Simulation summary

## CoRhSi (space group P4/nmm)
r²SCAN results
largest spin magnetic moment in an atom-centered sphere: 1.54 μ_B

## iron(III) arsenate (space group Imma)
r²SCAN+U results
largest spin magnetic moment in an atom-centered sphere: 4.04 μ_B
energy difference E$_{non}$-AM − E$_{AM}$ between the most stable non-altermagnetic and altermagnetic orders: -12 meV per magnetic atom
experimental value: FeAsO4 (P21/c): ordered moment = 4.01 μB (for Fe, 4.2 K, time-of-flight neutron powder diffraction)

## CCr$_{2}$Zn (space group P6$_{3}$/mmc)
r²SCAN results
largest spin magnetic moment in an atom-centered sphere: 1.45 μ_B
energy difference E$_{non}$-AM − E$_{AM}$ between the most stable non-altermagnetic and altermagnetic orders: -41 meV per magnetic atom

## Ag2TcF7 (space group C2/c)
r²SCAN results
largest spin magnetic moment in an atom-centered sphere: 1.16 μ_B

## CoCu$_{3}$La$_{2}$ (space group Pmm2)
r²SCAN results
largest spin magnetic moment in an atom-centered sphere: 1.52 μ_B

## Rb2TlNpSe4 (space group P2/m)
r²SCAN+rVV10 results
largest spin magnetic moment in an atom-centered sphere: 3.43 μ_B

## NaLaCu2F8 (space group I422)
r²SCAN+U results
largest spin magnetic moment in an atom-centered sphere: 0.79 μ_B
energy difference E$_{non}$-AM − E$_{AM}$ between the most stable non-altermagnetic and altermagnetic orders: -0.6 meV per magnetic atom

## Cr4GeAsN2 (space group P-6m2)
r²SCAN results
largest spin magnetic moment in an atom-centered sphere: 2.47 μ_B

## ClGdO$_{3}$Ti (space group C2/m)
r²SCAN results
largest spin magnetic moment in an atom-centered sphere: 6.82 μ_B

## GdNaO$_{4}$Ti (space group Pbcm)
r²SCAN results
largest spin magnetic moment in an atom-centered sphere: 6.83 μ_B
energy difference E$_{non}$-AM − E$_{AM}$ between the most stable non-altermagnetic and altermagnetic orders: -0.2 meV per magnetic atom

## FeO$_{5}$Sr$_{2}$Tl (space group Cmc2$_{1}$)
r²SCAN+U results
largest spin magnetic moment in an atom-centered sphere: 3.70 μ_B
energy difference E$_{non}$-AM − E$_{AM}$ between the most stable non-altermagnetic and altermagnetic orders: -83 meV per magnetic atom

## CoLa$_{2}$N (space group Immm)
r²SCAN+rVV10 results
largest spin magnetic moment in an atom-centered sphere: 1.39 μ_B

## Cl$_{5}$CoPbRb (space group C2/c)
r²SCAN+U+rVV10 results
largest spin magnetic moment in an atom-centered sphere: 2.60 μ_B

## O$_{8}$P$_{2}$PbTc (space group C2/m)
r²SCAN results
largest spin magnetic moment in an atom-centered sphere: 1.67 μ_B

## ScCo6As4 (space group P-6m2)
r²SCAN results
largest spin magnetic moment in an atom-centered sphere: 1.04 μ_B

## Zr5Fe2Sb (space group I4/mcm)
r²SCAN results
largest spin magnetic moment in an atom-centered sphere: 2.34 μ_B
energy difference E$_{non}$-AM − E$_{AM}$ between the most stable non-altermagnetic and altermagnetic orders: -133 meV per magnetic atom